| Crystal | Space group | System | Theory | Remark | Result | experiment |
|---|---|---|---|---|---|---|
| Li₃Au | Fm3̄m, #225 | - | rMS-RPBEl | - | volume per atom 16 Å^3/atom | volume = 15.64 Å³/atom (diffraction) |
| Na₃GaB₄O₉ | P2₁/m, #11 | at T = 600 K | DFT-r2SCAN | - | a-axis lattice thermal conductivity of a single 100 nm grain 1.1 W m-1 K-1; intragranular κ_lat along the b axis (grain size 100 nm) 1.8 W m-1 K-1; lattice thermal conductivity along the c axis within a single 100 nm grain 1.8 W m-1 K-1 | - |
| TaWMo | Fmm2, #42 | - | DFT-r2SCAN | - | imaginary part of the interband dielectric function at 0.5 eV 56; imaginary part of the interband dielectric function at 0.75 eV 38; imaginary part of the interband dielectric function at 1 eV 30; imaginary part of the interband dielectric function at 1.25 eV 31; imaginary part of the interband dielectric function at 1.5 eV 30; imaginary part of the interband dielectric function at 2 eV 23 | - |
| Cu9In2Ge | P4/mmm | +1% biaxial strain in the (110) plane | optB88-vdW | - | DOS within ~0.4 eV of EF 0.307 states/eV per atom | - |
| Fe₂AlO₄ | I4̄m2, #119 | - | DFT-HSE06 | - | largest sphere-integrated Fe moment magnitude 3.80 μ_B; largest sphere-integrated O moment magnitude 0.18 μ_B | - |
| rock-salt ScSb | Fm-3m | - | r²SCAN+rVV10 | - | ρ 5.50 g/cm3; atomization energy per atom 4.64 eV/atom; N(EF) 0.146 per eV per atom | cohesive energy = 774 kJ/mol (heats of formation) |
| MnCoB2 | P-1 | (001) surface | DFT-r2SCAN | - | workfunction 5.2 eV | - |
| FePtCu₂ | I4̄m2, #119 | - | DFT-r2SCAN | - | N(EF) including spin-orbit coupling 0.48 per eV per atom; cohesive energy including spin-orbit coupling 4.51 eV/atom | - |
| Al3Sn2F17 | C2/m | - | DFT-HSE06 | - | calculated band gap 6.2 eV | - |
| Tl2CuCdCl6 | I4/m | - | r²SCAN+U+rVV10 | - | magnitude of the spin contribution to the copper magnetic moment in the presence of SOC 0.58 μ_B | - |
| monoclinic HfO₂ | - | Gd_Hf defect | r²SCAN with HSE06 band edges | - | number of unpaired electrons outside 4f shells in charge state +1 0.00; number of unpaired electrons outside 4f shells in charge state 0 1; number of unpaired electrons outside 4f shells in charge state -1 0.00 | - |
| Rb3Ca2HgF9 | P-3m1 | - | DFT-r2SCAN | - | calculated direct gap Eg^dir 4.40 eV; calculated Eg^SOC 4.22 eV | - |
| I4/mmm Na2HgO2(001) on P-6m2 GaSe(0001) | - | - | r²SCAN+rVV10 | - | work of separation 0.261 J/m²; minimum distance across the interface d_min 3.04 Å; interface dipole potential -0.357 eV | - |
| Cu₂GeS₃(010) (Cc)/InSb(110) (F4̄3m) interface | - | - | r²SCAN+rVV10 with HSE06 band edges | - | band offset VBM(Cu₂GeS₃) − VBM(InSb) -0.48 eV; band offset CBM(Cu₂GeS₃) − CBM(InSb) 0.66 eV | - |
| Cu₂HgSiTe₂S₂ | C2, #5 | electron carriers | HSE06 + SOC | - | S (300 K, doping 1e+18 cm⁻³) -254 uV/K; S (300 K, doping 1e+19 cm⁻³) -102 uV/K; S (300 K, doping 1e+20 cm⁻³) -64 uV/K | - |
| LiVC₂O₆ | R3̄, #148 | - | DFT-PBEsol | - | bulk modulus 76 GPa | - |
| NiCoPdS₄ | Imma, #74 | - | DFT-r2SCAN | - | bulk resistivity times mean free path along the axis where the product is largest 20.9 ×10⁻¹⁶ Ω m² | - |
| CrPa₂O₈ | P1̄, #2 | - | DFT-r2SCAN | - | volume per atom 15 Å^3/atom | - |
| Ba(OCN)I | Pnma, #62 | electron carriers | r²SCAN + SOC | - | S (300 K, doping 1e+18 cm⁻³) -477 uV/K; S (300 K, doping 1e+19 cm⁻³) -282 uV/K; S (300 K, doping 1e+20 cm⁻³) -115 uV/K; S (300 K, doping 1e+21 cm⁻³) -56 uV/K | - |
| Hf₂N₂O | I4/mmm, #139 | - | DFT-PBEsol | - | highest Γ-point phonon frequency of the simulation cell 859.2 cm^-1 | - |
| Sr₂NiAg | P6₃/mmc, #194 | constrained to the Sr₂NiCu lattice | r²SCAN+rVV10 | - | DOS within ~0.2 eV of EF 0.747 states/eV per atom | - |
| Ag₂HgSnSe₄ | I4̄2m, #121 | - | DFT (LDA) | - | formation energy from the elements -0.2 eV/atom | - |
| EuC₆ | P6₃/mmc, #194 | - | DFT-PBEsol | - | current-weighted average electron MFP ⟨ℓ⟩ at 300 K 4.5 nm; current spin polarisation magnitude abs(P) 0.0 % | - |
| PtTe(0001) (R3̄m) deposited on AlNbO₄(001) (C2/m) | - | - | r²SCAN+rVV10 | this method failed a lab check: work of separation | work of separation 0.33 J/m² | - |
| Cr2TiTe4 | C2/m | - | r²SCAN+rVV10 | - | ρ 6.30 g/cm3; formation energy with respect to competing phases -6 meV atom⁻¹; atomization energy per atom 3.81 eV/atom; N(EF) 0.17 per eV per atom | - |
| KMo₃S₃ | P6₃/m, #176 | electron carriers | HSE06 + SOC | - | S (900 K, doping 1e+18 cm⁻³) -2 uV/K; S (900 K, doping 1e+19 cm⁻³) -2 uV/K; S (900 K, doping 1e+20 cm⁻³) -2 uV/K | - |
| MgCdSi₂P₄ | I4̄, #82 | Vac_P defect, at the defect's most favorable μ limit | r²SCAN with HSE06 band edges | - | defect formation energy of the +3 charge state for EF at the valence band edge 0.94 eV; defect formation energy of the +2 charge state for EF at the valence band edge 1.24 eV; defect formation energy of the +1 charge state for EF at the valence band edge 1.58 eV; defect formation energy of the 0 charge state for EF at the valence band edge 2.60 eV; defect formation energy of the -1 charge state for EF at the valence band edge 4.05 eV; defect formation energy of the -2 charge state for EF at the valence band edge 6.44 eV | - |
| AgP₃O₈ | C2/m, #12 | - | DFT-r2SCAN | - | ρ 3.83 g/cm3 | - |
| Ti₄TaRe | P4/mmm, #123 | - | PBEsol+DMFT at 600 K with a fixed double counting, paramagnetic | - | calculated paramagnetic-phase band gap from dynamical mean-field theory 0.0 eV; DMFT mass enhancement 1.20; electronic specific heat coefficient γ per formula unit from dynamical mean-field theory 29.3 mJ/(mol K²); instantaneous local moment (DFT+DMFT) 1.664 μ_B; DMFT local moment m_loc on long timescales 0.30 μ_B | - |
| PuSi | Pnma, #62 | - | DFT-r2SCAN | - | magnitude of the spin contribution to the plutonium magnetic moment in the presence of SOC 4.86 μ_B; net spin moment μS from a spin-orbit calculation 5.68 μB per formula unit | - |
| Li4InTcO6 | C2 | - | DFT-r2SCAN | - | hole effective density of states (Nv) at 300 K 3.4e+20 per cm³; E(VB) − E(VB−1) in the spin channel of the valence-band maximum 0.17 eV; ΔE to VB top of opposite spin 1.45 eV | - |
| Sb₄S₃ | R3̄m, #166 | - | r²SCAN+rVV10 | - | calculated band gap 0.0 eV | - |